DFT results

compound  space group  system  expt.  method  remark  result
orthorhombic SbOF  Pnma, no. 62  -  -  HSE06  -  computed smallest direct gap 5.01 eV
tetragonal FeTe  -  -  FeTe (P63/mmc): volume = 17.67 Å³/atom (diffraction)  PBE+D3(BJ)  -  mean atomic volume 20.4 Å³/atom
tetragonal BaPbTi<sub>2</sub>O<sub>6</sub>  I4mm, no. 107  -  -  HSE06  -  computed smallest direct gap 3.65 eV
monoclinic TiSiN<sub>2</sub>O  P2<sub>1</sub>, no. 4  -  -  LDA  -  ε(0) 8.9
orthorhombic Ti<sub>2</sub>O<sub>3</sub>F  Imm2, no. 44  -  -  r2SCAN  the magnetic order is undecided  largest atomic magnetic moment 0.49 μB; volume magnetization μ<sub>0M</sub> 0.16 T; abs((N_↑ − N_↓)/(N_↑ + N_↓)) at E<sub>F</sub> 100 %; energetic preference for ferromagnetism over the lowest-lying alternative ordering 0.3 meV per magnetic atom
GaAs grown in a hydrogen ambient (10^−1 bar, 720 °C, anion share 0.4) with Mg at a doping level of 10^17.35 cm⁻³ and given a post-growth anneal at 550 °C  -  -  -  HSE (33% exact exchange) defect energies in mass action  an upper limit  log10 of the compensating charge concentration in cm⁻³ 12
wurtzite BP  P6<sub>3</sub>mc, no. 186  at a pressure of 1.5 GPa  -  vdW-DF-cx  -  lowest optical phonon frequency at Γ (imaginary shown as negative) 206.6 cm⁻¹
Th2TcN3  Immm  -  -  r2SCAN  -  formation energy -1.47 eV per atom
rhombohedral La<sub>5</sub>Te<sub>4</sub>Br<sub>2</sub>  R-3m, no. 166  -  -  vdW-DF3-opt2  -  mean atomic volume 33.5 Å³/atom
rhombohedral B<sub>2</sub>AsSb  R3m, no. 160  -0.75% axial strain in the [0001] direction  -  mBJ  -  electron band mass 0.32 m0
monoclinic MgGeI<sub>4</sub>  C2/m, no. 12  -  -  HSE06+D3  -  formation energy -0.77 eV per atom
Ti2RuAl  Fm-3m  -  -  PET-OMat-S (machine-learned potential)  -  lowest optical phonon frequency at Γ (imaginary shown as negative) 114.8 cm⁻¹
trigonal GaAl<sub>2</sub>P<sub>2</sub>Sb  P3m1, no. 156  uniaxial strain ∥ [0001]: +3%, transverse dimensions constant  -  PBEsol  -  strain-induced change in total energy 8.768 meV per atom; uniaxial stress σ (positive in tension) 4.073 GPa
K2Au3  Immm  -  volume = 27.04 Å³/atom (diffraction)  r2SCAN  -  mean atomic volume 27.0 Å³/atom
Ba2CaOsO6  Fm-3m  -  -  r2SCAN  the magnetic order is undecided  largest atomic magnetic moment 0.89 μB; volume magnetization μ<sub>0M</sub> 0.16 T
tetragonal Mn<sub>4</sub>Ir<sub>6</sub>P  I4/mmm, no. 139  -  -  r2SCAN  -  magnetic moment per atom 0.00 Bohr magnetons per atom
monoclinic Ba<sub>3</sub>Sc<sub>2</sub>As<sub>2</sub>O<sub>5</sub>  C2/m, no. 12  -  -  r2SCAN  -  formation energy -2.76 eV per atom
hexagonal LiBaP  P-62m, no. 189  +2.4% (0001) biaxial strain, out-of-plane dimension fixed  -  PBEsol  doubtful  ε(0) 29.4
roquesite (CuInS<sub>2</sub>)  -  -  band gap = 1.55 eV (chalcopyrite, direct)  DD-r2SCANH with spin-orbit coupling  -  computed E<sub>g</sub> 1.09 eV
tetragonal Cd<sub>2</sub>TeSe  I-42d, no. 122  -  -  r2SCAN  -  mean atomic volume 32.0 Å³/atom
rhombohedral BaCaTe<sub>2</sub>S<sub>6</sub>  R3, no. 146  -  -  r2SCAN  -  formation energy -0.97 eV per atom
tetragonal KNaTe  P4/nmm, no. 129  -  -  PBEsol  doubtful  c-axis coefficient of thermal expansion (CTE) at 300 K 16.00 ppm/°C
orthorhombic Cu<sub>2</sub>WO<sub>4</sub>  Fmm2, no. 42  -  Cu2WO4 (P1): band gap = 1.97 eV (powder, diffuse reflectance)  r2SCANh  -  computed smallest direct gap 1.26 eV; ρ 6.79 g/cc
Mn2AlH  I-4m2  -  -  r2SCAN  -  magnetic moment per atom 0.00 Bohr magnetons per atom
ZnO  F-43m  -0.75% biaxial strain in the (001) plane  -  PET-OMat-S (machine-learned potential)  -  strain-induced change in total energy 0.422 meV per atom; mean in-plane stress σ<sub>∥</sub> (positive = tensile) -0.768 GPa
tetragonal Ta<sub>2</sub>Be  I4/mcm, no. 140  -  -  PBEsol  without LO-TO splitting  highest optical phonon frequency at Γ 584 cm⁻¹
trigonal LiLaCdAs<sub>2</sub>  P3m1, no. 156  -  -  r2SCAN  -  magnetic moment per atom 0.00 Bohr magnetons per atom
D022 TiAl<sub>3</sub>  -  +2% axial strain in the [110] direction  TiAl3 (I4/mmm): resistivity = 20 μΩ cm (film, approximate value)  r2SCAN  -  resistivity ρ at 300 K 10.8 μΩ·cm
4H-ZnS  -  -  band gap = 3.85 eV (4H)  PW91  -  computed E<sub>g</sub> 2.23 eV
SrSn4  Cmcm  -  -  r2SCAN  -  ρ 6.45 g/cc; decomposition energy ΔE<sub>d</sub> (compound minus competing phases) 69 meV per atom; atomisation energy per atom 3.26 eV per atom; D(E<sub>F</sub>) 0.47 per eV per atom
LuNiZnIn4  P4/mmm  -  -  PBEsol  -  resistivity of a square wire of width 8 nm at 300 K 25.2 μΩ·cm
rhombohedral RaHfBr<sub>6</sub>  R-3, no. 148  -  -  r2SCAN+rVV10  -  ρ 5.86 g/cc; decomposition energy ΔE<sub>d</sub> (compound minus competing phases) -1 meV per atom; atomisation energy per atom 4.08 eV per atom